Simulation summary

hybrid DFT (HSE06) run on PtCOCl2 in P42/m, no. 84 finished: calculated minimum vertical gap between the valence and conduction bands = 2.82 eV, calculated band gap in the presence of spin-orbit coupling = 2.81 eV, calculated direct gap E_g,dir with spin-orbit coupling included = 2.81 eV
DFT (r2SCAN) run on MgHfF6 in Fm-3m, no. 225 finished: calculated minimum vertical gap between the valence and conduction bands = 8.37 eV, calculated band gap in the presence of spin-orbit coupling = 8.36 eV
r2SCAN+rVV10 run on CuInI2Br2 in P1, no. 1 finished: calculated minimum vertical gap between the valence and conduction bands = 1.51 eV, calculated band gap in the presence of spin-orbit coupling = 1.44 eV
hybrid DFT (HSE06) run on Na4CdOF4 in I4/mmm, no. 139 finished: calculated minimum vertical gap between the valence and conduction bands = 3.35 eV, calculated band gap in the presence of spin-orbit coupling = 1.55 eV
hybrid DFT (HSE06) run on SrCr2F6 in C2/m finished: calculated minimum vertical gap between the valence and conduction bands = 3.91 eV
DFT (r2SCAN) run on Sr2CuAgP2 in P-6m2, no. 187 finished: calculated minimum vertical gap between the valence and conduction bands = 0.69 eV
PBE0 run on boron subphosphide (B6P) in R-3m, no. 166, structure from r2SCAN relaxation finished: calculated minimum vertical gap between the valence and conduction bands = 4.20 eV
hybrid DFT (HSE06) run on Na3PdIn3O8 in R-3m, no. 166 finished: calculated minimum vertical gap between the valence and conduction bands = 3.75 eV, calculated band gap in the presence of spin-orbit coupling = 3.27 eV
hybrid DFT (HSE06) run on SrAuCrTe3 in P21/m finished: calculated minimum vertical gap between the valence and conduction bands = 0.29 eV
hybrid DFT (HSE06) run on CdSiSb2 in I-42d finished: calculated minimum vertical gap between the valence and conduction bands = 0.84 eV, calculated band gap in the presence of spin-orbit coupling = 0.69 eV
hybrid DFT (HSE06) run on RbK2PuO5 in Immm, no. 71 finished: calculated minimum vertical gap between the valence and conduction bands = 3.29 eV
hybrid DFT (HSE06) run on Tl4ScCl7 in C2/m, no. 12 finished: calculated minimum vertical gap between the valence and conduction bands = 3.67 eV, calculated band gap in the presence of spin-orbit coupling = 3.60 eV, calculated direct gap E_g,dir with spin-orbit coupling included = 3.63 eV
hybrid DFT (HSE06) run on CsSr2GaO4 in Cmcm, no. 63 finished: calculated minimum vertical gap between the valence and conduction bands = 4.08 eV, calculated band gap in the presence of spin-orbit coupling = 3.95 eV
hybrid DFT (HSE06) run on YNb2O5N in P21/c, no. 14 finished: calculated minimum vertical gap between the valence and conduction bands = 3.51 eV
hybrid DFT (HSE06) run on MgZrN2 in R-3m finished: calculated minimum vertical gap between the valence and conduction bands = 3.18 eV, calculated band gap in the presence of spin-orbit coupling = 2.03 eV
r2SCAN+D4 run on LiZnPO4 in Cc finished: calculated minimum vertical gap between the valence and conduction bands = 5.07 eV
GW (G₀W₀@r2SCAN) run on Fe2B2O5 in P-1 finished: calculated minimum vertical gap between the valence and conduction bands = 2.90 eV, calculated band gap in the presence of spin-orbit coupling = 2.90 eV, Z_VBM = 0.64, Z factor at the conduction band edge = 0.66 [measured: band gap 3.6 eV (absorption edge from diffuse reflectance)]
hybrid DFT (HSE06) run on BaZn2O3 in Immm, no. 71 finished: calculated minimum vertical gap between the valence and conduction bands = 3.71 eV, calculated band gap in the presence of spin-orbit coupling = 3.16 eV
hybrid DFT (HSE06) run on Tl2Pb2USe6 in C2/m, no. 12 finished: calculated minimum vertical gap between the valence and conduction bands = 1.90 eV, calculated band gap in the presence of spin-orbit coupling = 1.50 eV, calculated direct gap E_g,dir with spin-orbit coupling included = 1.62 eV
hybrid DFT (HSE06) run on GdY3Fe4O12 in Pm finished: calculated minimum vertical gap between the valence and conduction bands = 3.65 eV
r2SCAN+U run on Ti3GeO8 in C222, no. 21 finished: calculated minimum vertical gap between the valence and conduction bands = 2.94 eV
MS2 run on zircon-type erbium phosphate (remark: 4f levels left out) finished: calculated minimum vertical gap between the valence and conduction bands = 6.64 eV
hybrid DFT (HSE06) run on double perovskite Ca2LuTaO6 finished: calculated minimum vertical gap between the valence and conduction bands = 5.68 eV, calculated band gap in the presence of spin-orbit coupling = 5.59 eV, calculated direct gap E_g,dir with spin-orbit coupling included = 5.59 eV
HSEsol run on NaCu3Sn2O6 in C2/m, no. 12 finished: calculated minimum vertical gap between the valence and conduction bands = 1.91 eV, calculated band gap in the presence of spin-orbit coupling = 1.91 eV, mass per unit volume = 5.87 g/cc, energy relative to competing phases = -4 meV atom⁻¹ [measured: NaCu3Sn2O6 (C2/c): band gap 2.2 eV (powder, diffuse reflectance at room temperature)]